{"compound": "Al6C3N2", "space_group": "No. 166", "system": "neutral missing N atom, under nitrogen-rich conditions", "method": "DFT (r2SCAN)", "energy of formation [eV]": 4.59}
{"compound": "La4Ir2Ge", "space_group": "No. 122", "method": "DFT (r2SCAN)", "D(EF) [per eV per atom]": 0.80}
{"compound": "CsYGeCl6", "space_group": "No. 149", "method": "r²SCAN+rVV10 shifted to the HSE06 gap", "zero-frequency electronic refractive index": 1.76, "ε_inf": 3.09, "index of refraction at 589 nm": 1.80, "static electronic birefringence": 0.031, "optical birefringence at 589 nm": 0.038, "νd": 24}
{"compound": "Y2ScIn", "space_group": "No. 63", "method": "DFT (r2SCAN)", "bulk modulus B0 [GPa]": 55}
{"compound": "CaTiF6", "space_group": "No. 225", "method": "DFT (r2SCAN)", "frequency of the most intense IR-active phonon [cm⁻¹]": 552, "band strength A of the most intense IR absorption [km/mol]": 2832, "total IR intensity [km/mol]": 3782, "wavenumber of the highest-lying longitudinal polar phonon [cm⁻¹]": 703}
{"compound": "SrPt3Bi3", "space_group": "No. 176", "method": "r²SCAN+rVV10", "plasma frequency [eV]": 3.07, "Fermi velocity vF (rms) [×10⁵ m/s]": 3.60, "product of electrical resistivity ρ and carrier mean free path λ [×10⁻¹⁶ Ω m²]": 20.2, "plasma frequency along the direction where it is lowest [eV]": 2.19, "largest principal plasma frequency [eV]": 4.33, "ρ0λ along the best axis [×10⁻¹⁶ Ω m²]": 10.9}
{"compound": "PbHfV2O8", "space_group": "No. 2", "method": "DFT (r2SCAN)", "net spin moment [μ_B/atom]": 0.00}
{"compound": "PbFeBr5", "space_group": "No. 15", "method": "r²SCAN+U+rVV10", "6s orbital population per Pb atom (occupied states)": 2.0, "mean energy of the filled lead 6s states measured from the valence band edge [eV]": -6.84, "6p orbital population per Pb atom (occupied states)": 1.4, "3d orbital population per Fe atom (occupied states)": 5.9, "mean energy of the filled iron 3d states measured from the valence band edge [eV]": -6.35, "4p orbital population per Br atom (occupied states)": 5.4}
{"compound": "Ba2SmBiO6", "space_group": "R-3", "method": "hybrid DFT (HSE06)", "remark": "4f levels left out", "theoretical Eg (direct) [eV]": 3.76, "theoretical Eg (with SOC) [eV]": 3.73, "theoretical smallest direct gap including spin–orbit coupling (SOC) [eV]": 3.78}
{"compound": "amorphous Al56Nb44 oxide", "method": "r²SCAN+rVV10", "remark": "a learned potential made the glass", "Cahill minimum lattice thermal conductivity at 300 K [W/(m·K)]": 1.1, "glass-limit thermal conductivity from Cahill's formula for T ≫ ΘD [W/(m·K)]": 1.3, "vL [km s⁻¹]": 6.04, "shear sound velocity [km s⁻¹]": 3.29}
{"compound": "CsRb3Mg2Sn2", "space_group": "Pm", "method": "r²SCAN shifted to the HSE06 gap", "RI at 589 nm (vibration direction 44° from a)": 3.65, "refractive index at 29° from [001] at a wavelength of 589 nm": 2.35, "RI at 589 nm (along b)": 3.89}
{"compound": "rhombohedral LaAlO3", "space_group": "No. 167", "method": "optB88-vdW", "bulk modulus B0 [GPa]": 192, "experimental value": "bulk modulus = 190 GPa"}
{"compound": "La2CoGa2", "space_group": "P-1", "method": "DFT (r2SCAN)", "volume dependence of the magnetic moment, ∂ln m/∂ln V": 5.98, "bulk modulus under hydrostatic loading [GPa]": 51.0}
{"compound": "Pt2InGe", "space_group": "No. 57", "method": "DFT (r2SCAN)", "plasma frequency [eV]": 5.55, "Fermi velocity vF (rms) [×10⁵ m/s]": 8.26, "product of electrical resistivity ρ and carrier mean free path λ [×10⁻¹⁶ Ω m²]": 14.2, "plasma frequency along the direction where it is lowest [eV]": 4.88, "largest principal plasma frequency [eV]": 6.54, "ρ0λ along the best axis [×10⁻¹⁶ Ω m²]": 11.2}
{"compound": "YInGaAlN4", "space_group": "No. 6", "method": "DFT (PBEsol)", "average electron effective mass [m_0]": 0.20}
{"compound": "CuInAt4", "space_group": "No. 82", "method": "r²SCAN + SOC", "valence-band spin splitting [meV]": 3, "VB spin-splitting coefficient α [eV Å]": 0.20, "magnitude of the conduction-band spin splitting [meV]": 50, "SOC-induced spin-splitting parameter α (conduction band) [eV Å]": 1.4}
{"compound": "Y2ZnIn", "space_group": "P4/mmm", "method": "DFT (PBEsol)", "mean atomic volume [Å³ per atom]": 23.6}
{"compound": "non-crystalline Fe66Hf16B18 (at.%)", "method": "DFT (r2SCAN)", "remark": "a learned potential made the glass", "mass density (ρ) [g/cm3]": 9.21}
{"compound": "Ca2CuO3", "space_group": "No. 71", "system": "+2% (100) biaxial strain, out-of-plane dimension fixed", "method": "DFT (PBEsol)", "lowest optical phonon frequency at Γ (imaginary shown as negative) [cm⁻¹]": 154.9}
{"compound": "CoRuB2", "space_group": "Cmcm", "method": "Meep, on r²SCAN", "WGP extinction ratio at 193 nm [dB]": 27.4, "WGP transmission T (λ = 193 nm) [%]": 28}
{"compound": "Fr2LaF6", "space_group": "No. 189", "method": "DFT (r2SCAN)", "theoretical insulating-spin bandgap [eV]": 7.35}
{"compound": "SrCuAu4Ga2", "space_group": "No. 166", "method": "DFT (r2SCAN)", "Cu quadrupolar coupling constant CQ (absolute value) [MHz]": 4.90, "highest pure quadrupole resonance frequency of copper [MHz]": 2.45, "principal EFG component Vzz at the Ga site [×10²¹ V/m²]": 4.68, "quadrupole asymmetry parameter for gallium": 0.00, "Ga quadrupolar coupling constant CQ (absolute value) [MHz]": 19.3, "highest pure quadrupole resonance frequency of gallium [MHz]": 9.67}
{"compound": "Ga2O3–In2O3–SiO2–ZnO glass (20.4 mol% Ga2O3, 20.4 mol% In2O3, 40.8 mol% SiO2, 18.3 mol% ZnO)", "method": "r²SCAN+rVV10", "remark": "a learned potential made the glass", "harmonic specific heat at 500 K [J/g·K]": 0.580, "harmonic specific heat at 600 K [J/g·K]": 0.605}
{"compound": "Pd12Au3Al", "space_group": "No. 123", "method": "DFT (r2SCAN)", "average Bader volume of Pd [Å^3]": 15.5, "average Bader volume of Au [Å^3]": 17.2, "average Bader volume of Al [Å^3]": 6.8}